Simulation summary

Formula  Space group  Case  Method  Remark  Result  experiment
orthorhombic Rb4OTe  Cmcm  -  HSE06 hybrid DFT  -  theoretical band gap 2.2 eV  -
hexagonal ReB2  -  -  PBE0  -  isotropic shear modulus 301 GPa; isotropic Young's modulus 712 GPa; isotropic Poisson's ratio 0.181; elastic constant C11 700 GPa; elastic constant C12 184 GPa; elastic constant C13 125 GPa  shear modulus 273 GPa (hexagonal ReB2 type, 295 K, resonant ultrasound spectroscopy), Young's modulus 642 GPa (polycrystal, 300 K, resonant ultrasound spectroscopy), Poisson's ratio 0.163 (polycrystal, 300 K, resonant ultrasound spectroscopy), C11 674 GPa (hexagonal ReB2 type, 295 K, resonant ultrasound spectroscopy), C12 192 GPa (hexagonal ReB2 type, 295 K, resonant ultrasound spectroscopy), C13 185 GPa (295 K, resonant ultrasound spectroscopy)
triclinic Zn2Fe(PO4)2  P-1  at 300 K  r²SCAN+U  -  lattice thermal conductivity 2.3 W/(m K); isotopically pure lattice thermal conductivity 2.3 W/(m K); lattice thermal conductivity in 100 nm grains 1.9 W/(m K); lattice thermal diffusivity 1.0 mm²/s; isochoric heat capacity 2.34 MJ/(m³ K); heat capacity weighted anharmonic linewidth percent of frequency 5.1  -
wurtzite-stannite Cu2CdGeS4  Pmn21  -  r2SCAN meta-GGA  -  distance to the next valence band 0.00 eV  -
cubic Ra2SrOsO6  Fm-3m  -  r2SCAN meta-GGA  -  magnetic moment 0.0 μB per atom  -
tetragonal CsAuI3 perovskite  -  -  MS2  -  formation energy -0.8 eV per atom  -
Ga2HfSe4  P3m1  -  HSE06 hybrid DFT  -  theoretical least direct gap 2.14 eV; theoretical band gap with spin-orbit coupling 1.19 eV; density 5.32 g/cm³; energy above competing phases 1 meV/atom  -
tetragonal Cr3Pd12In  P4/mmm  -  r2SCAN meta-GGA  -  formation energy -0.2 eV per atom  -
trigonal Zn4SSeTe2  P3m1  -  MACE-MPA-0 (machine-learned potential)  -  lowest optical phonon at the zone centre (negative if imaginary) 31.92 cm⁻¹  -
tetragonal Sc8SiC5  I-4  -  PET-OMat-S (machine-learned potential)  -  formation energy -0.5 eV per atom  -
tetragonal Ba2SrCaAu  P4/mmm  -  r2SCAN meta-GGA  -  daylight through a 10 nm film 63 %; width of hyperbolic range 0.00 eV; mean interband ε2 from 800 to 2500 nm 29  -
monoclinic SrAgTaS4  P21/m  -  r²SCAN+rVV10  -  field gradient Vzz (Ta) -16.4 ×10²¹ V/m²; field gradient's asymmetry (Ta) 0.36; quadrupole coupling size (Ta) 1257 MHz; highest NQR line (Ta) 266 MHz  -
BiCdS2Br  C2/m  Bi vacancy  HSE06 hybrid DFT  further charges may be stable  transition level above valence band (+3/+1) 0.65 eV; transition level below conduction band (+3/+1) 1.93 eV; transition level above valence band (+1/-3) 1.40 eV; transition level below conduction band (+1/-3) 1.18 eV  -
CuBS2 (110) (I-42d)/CuAlTe2 (103) (I-42d) heterostructure  -  -  r²SCAN+rVV10 with HSE06 band edges  -  valence offset (film less substrate) -0.400 eV; conduction offset (film less substrate) 0.226 eV  -
cubic LiYPdSi  F-43m  -  DFT (PBEsol)  -  lowest optical phonon at the zone centre (negative if imaginary) 161.0 cm⁻¹; birefringence (extraordinary less ordinary index) 0.000  -
tetragonal Cu2HgSnS4  I-42m  Al(Cu) center, 25% Al  HSE06 hybrid DFT  -  theoretical widest gap near the Fermi level 1.162 eV; theoretical gap between filled and empty levels 0.000 eV  undoped Cu2HgSnS4 (I-42m): optical gap 0.9 eV (at an unstated temperature)
Rb2TaNiS4  Fddd  -  r²SCAN+rVV10  -  quadrupole coupling size (Ni) 71.0 MHz; highest NQR line (Ni) 35.7 MHz; field gradient Vzz (Ta) -19.4 ×10²¹ V/m²; field gradient's asymmetry (Ta) 0.07; quadrupole coupling size (Ta) 1485 MHz; highest NQR line (Ta) 318 MHz  -
tetragonal BaAgSF  P4/nmm  -  r2SCAN meta-GGA  -  formation energy -2.3 eV per atom  -
orthorhombic MgZn2S3  Imm2  at 600 K  r2SCAN meta-GGA  -  lattice thermal conductivity 7.6 W/(m K); isotopically pure lattice thermal conductivity 7.7 W/(m K); lattice thermal conductivity in 100 nm grains 4.0 W/(m K); lattice thermal diffusivity 3.9 mm²/s; isochoric heat capacity 1.95 MJ/(m³ K); heat capacity weighted anharmonic linewidth percent of frequency 3.3  -
monoclinic RbAlTe2  C2/c  on the lattice of CsAlTe2  r²SCAN+D3(BJ)  -  lowest optical phonon at the zone centre (negative if imaginary) 16.98 cm⁻¹; mean electronic relative permittivity 4.319; long-wavelength refractive index (mean over directions) 2.078  -
orthorhombic Ba2ScAlS5  Cmc21  at 300 K  r²SCAN+rVV10  -  median speed (heat carriers along the worst direction) 2.1 km/s; median lifetime (heat carriers along the worst direction) 30 ps  -
MnGeAs2  I-42d  -  revPBE+D3  in its own antiferromagnetic order  magnetic moment 0.0 μB per atom  -
triclinic YPSe2S2  P-1  -  r²SCAN+rVV10 and r²SCAN  -  electron Frohlich coupling 1.19; electron polaron binding 37 meV; electron polaron mass 1.0 m_e; hole Frohlich coupling 1.52; hole polaron binding 48 meV; hole polaron mass 1.9 m_e  -
orthorhombic K4P2Se6·4H2O  Cmce  -  r²SCAN shifted to the HSE06 gap  -  onset of direct absorption at 1 per μm 3.36 eV; theoretical onset above band gap 0.37 eV; onset of direct absorption at 10 per μm 3.87 eV; direct absorption at 589 nm 0.00 per μm; efficiency of an ideal solar cell 0.5 μm thick by direct absorption 2.2 %  -
tetragonal Rb3MnF7  P4/mbm  -  r²SCAN+U  -  electron effective mass 26.00 electron masses  -
rhombohedral NaBi2PaS6  R3  -  r²SCAN+rVV10  -  electrons per atom (filled shells, S 3p) 4.6; band centre from the valence band top (filled shells, S 3p) -1.90 eV  -
cubic TaFeCoGa  F-43m  -  r2SCAN meta-GGA  -  states at Fermi level with spin-orbit coupling 0.28 per eV per atom  -
monoclinic Cu3Ga2  C2/m  -  r2SCAN meta-GGA  -  longitudinal speed of sound in a polycrystal 4.628 km/s; transverse speed of sound in a polycrystal 2.218 km/s; elastic Debye temperature 317.3 K  -
amorphous Al70Si22Ti8 oxide  -  -  r²SCAN+rVV10  a learned potential made the glass  density 3.06 g/cm³  -
BaCu2In  P63/mmc  -  r2SCAN meta-GGA  -  nearest neighbours (Cu–In) 2.63 Å; nearest neighbours (Ba–Cu) 3.17 Å  -
orthorhombic ordered Ba1.5Ca0.5Sn  Ibam  -  r2SCAN meta-GGA  -  rms displacement at 298 K (Sn, a) 0.136 Å; rms displacement at 298 K (Sn, b) 0.120 Å; rms displacement at 298 K (Sn, c) 0.130 Å  -
Ca2Mg(AsO4)2·2H2O  P21/c  -  r2SCAN meta-GGA  -  electrons per atom (filled shells, H 1s) 0.4; band centre from the valence band top (filled shells, H 1s) -6.51 eV; electrons per atom (filled shells, As 4s) 0.5; band centre from the valence band top (filled shells, As 4s) -7.71 eV; electrons per atom (filled shells, As 4p) 1.2; band centre from the valence band top (filled shells, As 4p) -3.97 eV  -